Simulation summary

Rb4Ga4Sn19 (P-43n); HSE06; computed band-gap energy: 1.03 eV
orthorhombic NaScSnS4 (Pmma); r2SCAN; computed band-gap energy: 1.14 eV
trigonal YGaN2 (P3m1), biaxially strained by -2.25% in the (11-20) plane; HSE06@PBE; computed band-gap energy: 1.87 eV
tetragonal ThPS (P4/nmm); r2SCAN; computed band-gap energy: 0.00 eV; vs expt.: band gap 0 eV (metallic, no gap)
triclinic RbK2As7 (P-1); evGW0; computed band-gap energy: 2.60 eV
wulfenite (lead molybdenum oxide) (I4_1/a); HSE06; computed band-gap energy: 3.74 eV
Lu2Co5B4 (Fmmm); r2SCAN; computed band-gap energy: 0.00 eV
hexagonal lanthanum trichloride; PBE; computed band-gap energy: 4.11 eV; vs expt.: band gap 7.0 eV
Cs2AgGaF6 (R-3m); r2SCAN+rVV10; computed band-gap energy: 3.47 eV
cubic CsZnCl3 (Pm-3m); WC; computed band-gap energy: 1.16 eV
CaScGe2 (P21/m); r2SCAN; computed band-gap energy: 0.00 eV
ThCr2Si2-type BaRu2As2; PBEsol; computed band-gap energy: 0.00 eV; vs expt.: band gap 0 eV (metallic, no gap)
tetragonal RbLi2I3 (P-4m2); HSE06; computed band-gap energy: 4.96 eV
AgScSe2 (Pccn); HSE06; computed band-gap energy: 1.72 eV
ThCr2Si2-type BaZn2P2; SCAN; computed band-gap energy: 0.00 eV
4H-ZnS (P63mc); PBEsol; computed band-gap energy: 2.12 eV; vs expt.: band gap 3.85 eV (4H)